First-principles data

FrFeVF6 in Imma | r2SCAN+U | Curie Weiss temperature -54 K
Nd3BeCrS7 in P6_3, at 600 K | r²SCAN | frequency below which heat is carried in 100 nm grains (50%) 46 cm-1 | frequency below which heat is carried in 100 nm grains (90%) 173 cm-1
Zr2Cu2SiGeAs2 in P-4m2 | SOGGA | volume 15.8 Å³/atom
CuGaSnS4 in I-4, (100) slab, terminated by half a plane of S over half a plane of S and CuGaSn, from the bulk band edges | r²SCAN | surface electron affinity 4.77 eV
hauerite (manganese disulphide) in Pa-3 | B3LYP | bulk modulus 60 GPa; vs measured: bulk modulus 65.9 GPa (pyrite, powder, 300 K, synchrotron XRD in diamond anvil cell)
Li2PtAl in F-43m, (110) surface, 12.7 Å film | r2SCAN+SOC | work function 3.90 eV
α-calcium difluoride, (V_Ca + O_F) complex | r²SCAN (remark: O_F–v_Ca(-3) may not be converged; O_F–v_Ca can rearrange into a lower defect) | transition level above valence band (-2/-3) 5.03 eV
SbPoCl in P6_3mc | r2SCAN+rVV10 | formation energy -0.52 eV/atom
Ti3Pd2PtIn3 in P-62m, +3.6% uniaxial strain along [0001], other dimensions held | r²SCAN | mean distance to the nearest neighbour 2.779 Å | shortest distance from Pd to its first shell of neighbours 2.727 Å | longest distance from Pd to its first shell of neighbours 3.249 Å
SrSnSeTe in Pmm2, La_Sr center, 1 in 8 | HSE06 | theoretical widest gap near the Fermi level 0.823 eV | theoretical gap between filled and empty levels 0.000 eV
EuCu(SeO3)2 in C2/c | r2SCAN+U | electrons per atom (filled shells, Eu 5d) 0.9 | band centre from the Fermi level (filled shells, Eu 5d) -5.15 eV | electrons per atom (filled shells, Eu 4f) 6.6 | band centre from the Fermi level (filled shells, Eu 4f) -0.61 eV | electrons per atom (filled shells, Cu 3d) 9.5 | band centre from the Fermi level (filled shells, Cu 3d) -3.72 eV
Hf2N2S in Immm, N_S center | r2SCAN with HSE06 band edges | transition level above valence band (0/-1) 0.37 eV | transition level below conduction band (0/-1) 2.84 eV
GaBAs2 in P3m1, (11-20) slab, 14.6 Å film | r²SCAN | surface electron affinity 4.22 eV
LiLa2AgO2Se2 in P-4m2 | r2SCAN shifted to the HSE06 gap | onset of direct absorption at 1 per μm 3.02 eV | theoretical onset above band gap 0.05 eV | onset of direct absorption at 10 per μm 3.58 eV | direct absorption at 589 nm 0.00 per μm | efficiency of an ideal solar cell 0.5 μm thick by direct absorption 4.2 %
Ag2ZrTi2S6 in P-31m | r²SCAN | states at the Fermi level 0.45 per eV per atom
Mg3MnO4 in Pmmm | PBEsol+DMFT | largest lasting moment of a d shell in the paramagnet 4.828 μB | largest instantaneous moment of a d shell 4.845 μB
Sc4GaC2Sb in P-6m2 | r²SCAN | states at the Fermi level 0.21 per eV per atom
YbPtIn4 in Cmcm | r²SCAN | shear modulus 29.1 GPa | Young's modulus 76.8 GPa | Poisson ratio 0.32 | density 9.86 g/cm³ | hydrostatic bulk modulus 71.4 GPa | universal anisotropy index 1.1
YVO4 in I41/amd, Zr on Y's site | r2SCAN with HSE06 band edges (remark: further charges may be stable) | unpaired electrons (charge +1) 0.00 | unpaired electrons (charge 0) 1
CdMn2TiO6 in R3 | r2SCAN+U | Curie temperature 135 K | mean field temperature 234 K | Curie Weiss temperature 207 K | magnon bandwidth 65 meV | spin wave stiffness 47 meV Å² | exchange stiffness 1.4 pJ/m
CaZn10Al2 in Fmmm, (111) slab | r²SCAN (remark: on the first side of (111), C next to Zn, O to Al and Ca) | barrier to splitting adsorbed CO2 in r2SCAN 0.22 eV
Dy2Ir2Sn in P4/mbm, (100) slab | r²SCAN | work function 2.90 eV
FrAgSnCl2F4 in C2, -0.8% biaxial strain in the (001) plane | HSE06 | mean electron effective mass 0.57 m_e
PbSc2HfO6 in R3 | MACE-MPA-0 (machine-learned potential) | lowest optical phonon at the zone centre (negative if imaginary) 78.07 cm⁻¹
LaNb7O19 in P321 | r²SCAN (remark: elastically unstable) | elastic constant (C11) 181 GPa | elastic constant (C12) 255 GPa | elastic constant (C13) 91.0 GPa | elastic constant (C33) 368 GPa | elastic constant (C44) 71.4 GPa | elastic constant (C14) 1.0 GPa
FeCo2InC in P4/mmm | r²SCAN (remark: metallic, and in good metals electrons carry most of the heat) | bulk over shear modulus 2.13 | longitudinal sound speed 5.96 km/s | transverse sound speed 3.20 km/s | mean sound speed 3.58 km/s | Debye temperature 472 K | minimum lattice thermal conductivity 1.4 W/(m K)
Sc2BiSe in R3m | r²SCAN | colour CIELAB (L*) 73 | colour CIELAB (a*) 0.00 | colour CIELAB (b*) 4 | colour CIELAB (C*) 4
B11 TiAg in P4/nmm | BEEF-vdW | volume 17.8 Å³/atom; vs measured: TiAg (P4/mmm): volume 17.17 Å³/atom (diffraction)
Sc5Rh4Ir in P4/mmm | r²SCAN | colour CIELAB (L*) 75 | colour CIELAB (a*) 7 | colour CIELAB (b*) 22 | colour CIELAB (C*) 23
neptunium(IV) chloride in I4_1/amd | r2SCAN+rVV10 | magnetisation 0.27 T
In3AsSe6 in P-1 | r2SCAN+rVV10 | formation energy -0.51 eV/atom
Mg3TeSe2 in Cc, N_Te center, in the growth that favours it most | r2SCAN+rVV10 with HSE06 band edges (remark: further charges may be stable) | formation energy with Fermi level at valence band top (charge 0) 2.52 eV | formation energy with Fermi level at valence band top (charge -1) 3.27 eV